Calculated properties

1. Ag1 Cu3 (C2/m, no. 12): r2SCAN ωp 8.33 eV, rms band velocity at the Fermi level 11.2 ×10⁵ m/s, resistivity–mean free path product (ρλ) 8.13 ×10⁻¹⁶ Ω m², lowest plasma frequency ωp 8.17 eV, plasma frequency along the direction where it is highest 8.41 eV, electrical resistivity times electron mean free path (ρ·λ) for transport along the best axis 7.77 ×10⁻¹⁶ Ω m²
2. In1 Mg1 Y6 (P4/mmm, no. 123): r2SCAN density of states at the Fermi energy 0.92 per eV per atom
3. MgZnGa (C2/m): r2SCAN C44 19.7 GPa, C55 31.9 GPa, C66 21.3 GPa, C15 8.8 GPa, C25 14.2 GPa, C35 -5.8 GPa
4. C18H10Cl2O2S2 (P-1, no. 2), under 1 GPa pressure: r²SCAN+D4 V/N 10.4 Å³/atom; vs expt.: C18H10Cl2O2S2 (P-1) at ambient pressure: volume = 11.20 Å³/atom (130 K, diffraction)
5. Mn1 V3 Zr2 (R-3m, no. 166): r2SCAN DOS within ~0.4 eV of EF 1.039 states/eV per atom
6. 1T-SnSe2 (P-3m1, no. 164), uniaxially strained by +2.25% along [1-100]: r²SCAN+D3(BJ) V/N 26.6 Å³/atom; vs expt.: unstrained SnSe2 (P-3m1): volume = 25.74 Å³/atom (diffraction)
7. C2 Hf1 Ta1 (R-3m, no. 166): Ziman's formula (on r²SCAN's electron-phonon coupling, with PBEsol's spin-orbit correction) r2SCAN phonon-limited temperature coefficient of resistivity α at 300 K with any correction for spin-orbit coupling 0.438 % per K
8. CaAlSi2 (P-3m1): r2SCAN CIELAB lightness L* 71, a* value -1, b* coordinate in CIELAB colour space -4, chroma C* 4
9. Fe1 Sn1 W1 (F-43m, no. 216): r2SCAN distance to the convex hull 326 meV per atom, E_coh 4.97 eV per atom, density 11.93 g/cm^3, formation energy per atom including spin-orbit coupling 0.343 eV per atom
10. C12H8O14Sr2 (P-1, no. 2), holes: r²SCAN + spin-orbit coupling Seebeck coefficient at 300 K and a carrier concentration of 1e+18 cm⁻³ 634 μV K⁻¹, Seebeck coefficient at 300 K and a carrier concentration of 1e+19 cm⁻³ 436 μV K⁻¹, Seebeck coefficient at 300 K and a carrier concentration of 1e+20 cm⁻³ 243 μV K⁻¹, Seebeck coefficient at 300 K and a carrier concentration of 1e+21 cm⁻³ 68 μV K⁻¹
11. Ir2 Mo2 Rh1 Ru3 (Amm2, no. 38): HSE03+SOC DOS within ~0.2 eV of EF 0.365 states/eV per atom
12. F6 Np1 Sr1 (Fm-3m, no. 225): HSE06 calculated minimum direct band gap 4.26 eV